First-principles data

When D03 GaFe3 (under 6 GPa) is calculated with WC, the DOS within ~0.2 eV of E_F is 0.892 states/eV per atom, the Fermi velocity averaged over the Fermi surface is 2.494 10⁵ m/s, the spin polarization near the Fermi level is -42.76 % and the highest spin magnetic moment among all atomic sites is 2.414 μB. As measured, GaFe3 (Fm-3m) at ambient pressure has an ordered moment of 1.7 μB (for Fe).

We ran r2SCAN+U+rVV10 on the lanthanum iron bromide LaFe2Br8 (Cm, #8) and found that its band center ε_4p − E_VBM of occupied Br states is -2.14 eV.